## hcp Ca [#194]
PBEsol results
volume: 41 Å^3/atom
experiment: Ca (Fm-3m): volume = 43.63 Å³/atom (299 K, diffraction)

## Rh1 Te1 Y1 [#216]
PET-OMAD-S (machine-learned potential) results
volume: 22 Å^3/atom

## P6$_{3}$22 Ni$_{3}$N(0001)/I4/mmm Ca$_{4}$As$_{2}$O(101) junction
r2SCAN+rVV10 results
closest atomic contact across the interface: 2.38 angstrom
interfacial dipole energy: 3.12 eV

## Cs1 F6 Fe1 Ga1 [#5]
r2SCAN+U results
electron density-of-states effective mass: 0.36 mₑ
effective density of states in the conduction band at 300 K: 5.4e+18 cm^-3
gap to the next-higher conduction band in the same spin channel: 2.53 eV
energy separation to the opposite-spin conduction band minimum: 0.12 eV
hole DOS effective mass: 23 mₑ
valence band effective density of states N$_{v}$ at 300 K: 2.8e+21 cm^-3

## Ag3 Au2 La4 [#164]
r2SCAN results
real dielectric function ε$_{1}$(633 nm): -11
imaginary relative permittivity (2nk) at 633 nm: 16

## non-crystalline Fe$_{0.76}$B$_{0.16}$Y$_{0.08}$
r2SCAN results
remark: a learned potential made the glass
volumetric mass density: 6.92 g/cm³

## Pd1 Sn3 Sr3 [#12]
r2SCAN results
D(E$_{F}$): 0.35 per eV per atom

## As1 Br1 O2 V1 [#11]
r2SCAN+U results
CBM effective mass: 1.60 mₑ

## Ba1 F7 Fe1 Ni1 [#9]
r2SCAN+U and HSE06 results
elastic tensor component C$_{11}$: 129 GPa
elastic tensor component C$_{12}$: 39.4 GPa
elastic tensor component C$_{13}$: 42.5 GPa
elastic tensor component C$_{22}$: 105 GPa
elastic tensor component C$_{23}$: 54.3 GPa
elastic tensor component C$_{33}$: 87.9 GPa

## Ba2As3O6Br [P21/m]
HSE06 results
computed direct gap E$_{g}$^dir: 4.92 eV
computed energy gap including spin-orbit interaction: 4.77 eV

## Gd2Ti4O11 [C2/c]
r2SCAN results
bulk modulus: 154 GPa

## Ni2TiGa [P63/mmc]
r2SCAN results
CIE L*: 76
a*: 1
CIELAB b*: 2
CIE 1976 a,b chroma: 3

## P2 S8 Zn3 [#118]
r2SCAN results
electron–LO-phonon coupling constant α$_{e}$: 1.83
electron-polaron binding energy E$_{b}$: 59 meV
conduction-band polaron mass: 1.8 mₑ
hole–LO-phonon Fröhlich coupling α$_{h}$: 1.69
hole-polaron binding energy E$_{b}$: 54 meV
hole polaron effective mass: 1.5 mₑ

## Au2 Ca1 Mg1 [#123]
PET-MAD-S 1.6 (machine-learned potential) results
lowest Γ-point phonon frequency excluding acoustic modes (imaginary reported as negative): 56.13 cm⁻¹

## Ba1 F4 Fe1 [#36], start: r²SCAN
G0W0 from r2SCAN results
G0W0 quasiparticle band gap (r2SCAN starting point): 5.23 eV
minimum spin-conserving direct band gap (r2SCAN+G0W0): 5.24 eV
splitting between majority- and minority-spin conduction band minima in r²SCAN-based G0W0: 0.00 eV
exchange splitting of the valence band maximum from G₀W₀ on top of r²SCAN: 0.00 eV

## Pt3 Se1 Te4 Y8 [#166]
r2SCAN+rVV10 results
elastic tensor component C$_{11}$: 111 GPa
elastic tensor component C$_{12}$: 41.6 GPa
elastic tensor component C$_{13}$: 55.2 GPa
elastic tensor component C$_{33}$: 107 GPa
elastic tensor component C$_{44}$: 39.2 GPa
elastic tensor component C$_{14}$: -13.1 GPa